First-principles data

shandite-type Rh3Sn2S2 by GGA-PBEsol => electron-phonon resistivity at 300 K 156.7 μΩ·cm
Ti2CO [R-3m], on the lattice of Ti2CN by GGA-PBEsol => electron-phonon resistivity at 300 K 12.8 μΩ·cm
Ti2MoTc [Fm-3m] by GGA-PBEsol => electron-phonon resistivity at 300 K 15.1 μΩ·cm
ZrMoC [I41md], on the lattice of TiMoC by GGA-PBEsol => electron-phonon resistivity at 300 K 74.5 μΩ·cm
Pt2Si [I4/mmm], at 2 GPa by GGA-PBEsol => electron-phonon resistivity at 300 K 4.1 μΩ·cm [expt.: Pt2Si (I4/mmm): resistivity 35.2 μΩ cm (film, 295 K, four-point probe)]
φ-AgIn2, at 2 GPa by GGA-PBEsol => electron-phonon resistivity at 300 K 9.0 μΩ·cm
InBNSb [R3m] by GGA-PBEsol (remark: doubtful) => electron-phonon resistivity at 300 K 40.5 μΩ·cm
B2 MgLa by r²SCAN => electron-phonon resistivity at 300 K 61.3 μΩ·cm
Ag, -1.5% biaxial strain in the (001) plane by GGA-PBEsol (remark: doubtful: the k-mesh, or the interpolation on it, may be too coarse) => electron-phonon resistivity at 300 K 1.6 μΩ·cm [expt.: unstrained Ag (Fm-3m): resistivity 1.59 μΩ cm (bulk)]
WMoGe [R3m] by r²SCAN => electron-phonon resistivity at 300 K 64.0 μΩ·cm
AlB2-type ZrB2 [P6/mmm] by r²SCAN => electron-phonon resistivity at 300 K 5.2 μΩ·cm [expt.: resistivity 9.2 μΩ cm (hexagonal)]
Ta2Si [I4/mcm], at 16 GPa by GGA-PBEsol => electron-phonon resistivity at 300 K 31.8 μΩ·cm [expt.: Ta2Si (C16, I4/mcm) at ambient pressure: resistivity 124 μΩ cm]